DFT (r2SCAN) predicts that RhCaAs [I4$_1$md] has a width of hyperbolic range of 0.00 eV and a mean interband ε2 from 800 to 2500 nm of 26. DFT (r2SCAN) predicts that CaZn3 [Pnma] has a states at the Fermi level per eV per atom of its element (Ca 3d) of 0.58 and a states at the Fermi level per eV per atom of its element (Zn 3d) of 0.006. DFT (PBEsol) predicts that SnNiBaGe$_2$ [I4mm] has a density of states within about 0.2 eV of the Fermi level of 0.385 states/eV per atom, a shear modulus (Hill average) of 41.01 GPa, a Young's modulus (Hill average) of 104.0 GPa, an elastic constant C11 of 122.1 GPa, an elastic constant C12 of 54.74 GPa and an elastic constant C13 of 49.74 GPa. DFT (r2SCAN) predicts that a neutral Ti-on-Hf antisite defect (next to 2 C and 4 N) in HfTiCN [Pmm2] (32 atoms per supercell) has a density of states within about 0.4 eV of the Fermi level of 0.287 states/eV per atom. DFT (PBEsol) gives AuAgICl [Cm] a transverse speed of sound in a polycrystal of 0.767 km/s and an elastic Debye temperature of 80.31 K. r²SCAN+rVV10 predicts that PrFe(CN)$_6$·4H$_2$O [Cmcm] has a mean Bader basin volume (Pr) of 17.0 Å³, a mean Bader basin volume (Fe) of 7.7 Å³, a mean Bader basin volume (C) of 10.9 Å³, a mean Bader basin volume (O) of 19.7 Å³, a mean Bader basin volume (N) of 20.9 Å³ and a mean Bader basin volume (H) of 2.2 Å³. DFT (r2SCAN) gives CoZrHf [Ima2] a states at the Fermi level of 0.76 per eV per atom. DFT (r2SCAN) gives Ga$_8$Pt$_3$La$_3$ [C2/m] a volume of 19.6 Å³/atom. hybrid DFT (HSE06) gives CoAgCl$_3$ [C2/c] a calculated band gap of 3.58 eV. DFT (PBEsol) gives rock-salt tin arsenide [Fm$\bar{3}$m] a Poisson's ratio (Hill average) of 0.282, a longitudinal speed of sound in a polycrystal of 4.253 km/s, a transverse speed of sound in a polycrystal of 2.345 km/s and an elastic Debye temperature of 272.1 K. When SnAs (Fm-3m) is measured, the Debye temperature is 235 K (calorimetric). r²SCAN+rVV10 predicts that non-crystalline Si-B-O-N (cation ratio Si:B = 75:25, N/(N+O) = 0.47) (remark: a learned potential made the glass) has an electronic dielectric constant of 2.85 and a static dielectric constant of 5.18. r²SCAN with HSE06 band edges gives the Ba vacancy in Ba$_3$IrC$_3$N$_3$ [P6$_3$/m] (optimal growth conditions for forming the defect) (remark: further charges may be stable) a formation energy with Fermi level in mid gap of 1.62 eV. r²SCAN+U predicts that Li2FeAlO4 [P2/m] has a bulk modulus of 143 GPa. DFT (r2SCAN) predicts that V3Mo on amorphous ZrO2 (remark: a learned potential made the glass) has a work function of the parted electrode of 3.953 eV and a unrelaxed work of separation of 3.745 J/m². DFT (PBEsol) gives alumina [P6$_3$/mmc] a volume of 9.1 Å³/atom. Experiment gives Al2O3 (R-3c) a volume of 8.47 Å³/atom (diffraction). DFT (r2SCAN) gives RuAl2 [Fddd] (+1.2% uniaxial strain along [010]) an energy relative to the unstrained cell of 1.909 meV/atom and a uniaxial stress, positive in tension of 3.643 GPa.